First-principles data

| crystal | symmetry | case | functional | remark | result | measured |
|---|---|---|---|---|---|---|
| monoclinic TiUK2S6 | Cm, no. 8 | - | HSE06 hybrid DFT | - | calculated Eg^dir 1.04 eV; calculated band gap with SOC 0.79 eV; calculated lowest direct bandgap including spin-orbit interaction 0.91 eV | - |
| monoclinic Ga3FeHf3 | C2/m, no. 12 | - | r2SCAN meta-GGA | - | Fe spin moment magnitude (with SOC) 2.46 μB | - |
| tetragonal InBaSe | P4/nmm, no. 129 | - | r²SCAN+rVV10 | - | mean atomic volume 33.6 Å3/atom | - |
| orthorhombic Zn2Ir2B | Cmcm, no. 63 | (0 2 1) face, Zn termination above Zn and Zn and, on the other side, Zn termination above Zn and IrZn | r2SCAN meta-GGA | - | mean specific surface energy 1.64 J/m²; azimuthally averaged mean surface stress (tensile > 0) 2.3 N/m | - |
| cubic SnZr3C | Pm-3m, no. 221 | - | r2SCAN meta-GGA | - | formation energy -0.62 eV per atom | - |
| Cr3GeC | Cmcm | Ga substituting for Ge, 1 in 6 | DFT (PBEsol) | - | mean density of states in a window of roughly ±0.4 eV centred on EF 1.026 states/eV per atom; electron spin polarization in an energy window around EF 5.43 %; largest atomic spin magnetic moment 0.595 μB | - |
| Rh(111) on BaO-ended BaTiO3(001) (cubic perovskite structure) | - | - | r²SCAN+rVV10 with HSE06 band edges | - | electron Schottky barrier 2.33 eV | - |
| orthorhombic calcium orthogermanate (Ca2GeO4) | Pbam, no. 55 | - | HSE06 hybrid DFT | - | mean atomic volume 11.8 Å3/atom | Ca2GeO4 (Pnma): volume = 14.46 Å³/atom (295 K, diffraction) |
| triclinic Ba3V2O18P4 | P-1, no. 2 | oxygen monovacancy, Wyckoff 2i, x = 0.47, y = 0.02, z = 0.19, at equilibrium with the decomposition phases | r²SCAN with HSE06 band edges | further charges may be stable | E_form at the VBM (q = +2) -2.78 eV; E_form at the VBM (q = +1) -1.08 eV | - |
| GaAlGe | F-43m | - | r2SCAN meta-GGA | - | formation energy 0.15 eV per atom | - |
| ScPtSn | P-62m | - | r2SCAN meta-GGA | - | average partial charge on scandium by Bader partitioning 1.64 e; average partial charge on platinum by Bader partitioning -1.81 e; average partial charge on tin by Bader partitioning 0.17 e | - |
| tetragonal HfCo2Si2 | I4/mmm, no. 139 | uniaxial strain ε = +1% along [110] | DFT (PBEsol) | - | mean atomic volume 13.0 Å3/atom | - |
| monoclinic PTO (PbTiO3) | P2_1/m, no. 11 | -1.5% (100) biaxial strain | DFT (PBEsol) | - | frequency of the lowest Γ-point optical mode (negative values denote imaginary frequencies) 46.42 cm-1; ⟨ε∞⟩ 5.570; mean long-wavelength refractive index 2.360 | unstrained PbTiO3 (P4mm): electronic permittivity = 6.25, refractive index = 2.668 (ceramic, at 633 nm) |
| orthorhombic TaURbO6 | Imma, no. 74 | - | r2SCAN meta-GGA | - | density of states effective mass for electrons 22 mₑ; 300 K effective density of conduction-band states NC 2.7e+21 cm⁻³; spacing of the two lowest CBs 0.00 eV; mh* 2.6 mₑ; m*_DOS,h 5.6 mₑ; valence band effective density of states Nv at 300 K 3.3e+20 cm⁻³ | - |
| monoclinic ordered Mg0.75Cd0.25O | Cm, no. 8 | (0 1 0) face | r2SCAN meta-GGA | - | γ_surf 1.28 J/m² | - |
| tetragonal KFrPo4 | P4/mmm, no. 123 | - | r²SCAN+rVV10 | - | (ρλ)_max (worst transport axis) 639 ×10⁻¹⁶ Ω m² | - |